Laboratory data

Task: give the experimental result for TaCo2 (β, f.c.c., Fd-3m, 24 atoms per cell).
Answer: cell volume V 305 Å³

Task: give the experimental result for Na2ZnSnS4 (tetragonal, I-4, Z = 2).
Answer: cell volume V 384 Å³

Task: give the experimental result for Y2O2Bi (ThCr2Si2 type, I4/mmm, 10 atoms per cell, polycrystal, as-synthesized sample A, powder XRD Rietveld).
Answer: cell volume V 199 Å³

Task: give the experimental result for C3HN (P21, 30 atoms per cell, 173 K, diffraction).
Answer: cell volume V 403 Å³

Q: What cell volume V has been measured for ZnAgPO4 (P21/c, Z = 4, 296 K, diffraction)?
A: 394 Å³.

Task: give the experimental result for Ti2AlC (P63/mmc, 8 atoms per cell, polycrystal).
Answer: cell volume V 110 Å³

Q: What cell volume V has been measured for Mo (body-centred cubic, Im-3m, 2 atoms per cell)?
A: 31 Å³.

Task: give the experimental result for PrCd (B2 (CsCl type), Pm-3m, Z = 1).
Answer: cell volume V 56 Å³